Calculated properties

Q: What does r²SCAN and r²SCAN+rVV10 give for MgAl2Se4 (R-3m, rhombohedral)?
A: The static dielectric constant κ is 8.2.

Q: What does DFT-PBEsol give for Mg3ZnS4 (I-42m, tetragonal) (in the Mg3ZnSe4 lattice)?
A: The static dielectric constant κ is 9.0.

Q: What does DFT-PBEsol give for NaLiH4O2BrI (Pm) (at 2 GPa)?
A: The static dielectric constant κ is 7.5.

Task: estimate the DFT-PBEsol result for magnesium metasilicate (C2/m, monoclinic).
Answer: static dielectric constant κ 7.7
In experiments on MgSiO3 (phase not stated), the static permittivity is 6 (ceramic, at 1 MHz).

Q: What does r²SCAN+U and HSE06 give for NiCo2F6 (P4_2/mnm, tetragonal)?
A: The static dielectric constant κ is 5.4.

Q: What does r²SCAN and r²SCAN+rVV10 give for TaSbF10 (P-1, triclinic)?
A: The static dielectric constant κ is 5.3.

Q: What does r²SCAN+U and HSE06 give for CaMn(SeO4)2 (I-4m2)?
A: The static dielectric constant κ is 10.3.

Q: What does r²SCAN and HSE06 give for Ba2InRuO6 (Fm-3m, cubic)?
A: The static dielectric constant κ is 22.4.

Q: What does DFT (r2SCAN) give for YAB (yttrium aluminium borate) (R32, rhombohedral)?
A: The static dielectric constant κ is 10.2.
When it is measured, the static permittivity is 11.7 (in the basal plane, 295 K, parallel-plate capacitor).

Task: estimate the r²SCAN+D4 result for beryllium telluride (P4_2/mnm, tetragonal).
Answer: static dielectric constant κ 7.9

Task: estimate the DFT-PBEsol result for monoclinic Ba2BiSbO6.
Answer: static dielectric constant κ 28.6

Q: What does DFT (r2SCAN) give for Th2As2Se (P-3m1, trigonal) (remark: doubtful)?
A: The static dielectric constant κ is 39.1.

Q: What does PBEsol+U give for In2IrO6 (P42/mnm)?
A: The static dielectric constant κ is 28.6.

Q: What does DFT (r2SCAN) give for InP4N7 (Pmn2_1, orthorhombic)?
A: The static dielectric constant κ is 16.3.

Task: estimate the r²SCAN and r²SCAN+rVV10 result for Na3Sr3GaP4 (P63mc).
Answer: static dielectric constant κ 14.0

Task: estimate the r²SCAN+U result for CoIn(BO3)2 (R-3, rhombohedral).
Answer: static dielectric constant κ 8.7

Q: What does r²SCAN+D3(BJ)-ATM give for CdAlNO (Pmc2_1, orthorhombic) (in the ZnAlNO lattice)?
A: The static dielectric constant κ is 7.6.

Task: estimate the DFT (r2SCAN) result for Sr3CaHf4O12 (Pm, monoclinic).
Answer: static dielectric constant κ 29.7

Task: estimate the DFT-PBEsol result for Ba2Ag5LaSe5S (Cm, monoclinic) (biaxial ε_∥ = +0.5%, (010) plane) (remark: doubtful).
Answer: static dielectric constant κ 15.9

Q: What does r²SCAN+U give for Li15Cu9Ti8Ge4O36 (P-1, triclinic)?
A: The static dielectric constant κ is 17.8.

Task: estimate the r²SCAN+U and HSE06 result for Bi2FeTiO6 (P1, triclinic).
Answer: static dielectric constant κ 41.1

Task: estimate the HSEsol result for B1 rubidium bromide.
Answer: static dielectric constant κ 5.0
When it is measured, the static permittivity is 4.8.

Q: What does r²SCAN+U and HSE06 give for cobalt(II) metaphosphate (C2/c, monoclinic)?
A: The static dielectric constant κ is 5.8.

Task: estimate the DFT-PBEsol result for ZnCdSn3O8 (Cm, monoclinic) (uniaxially strained by +0.5% along [010]) (remark: doubtful).
Answer: static dielectric constant κ 11.8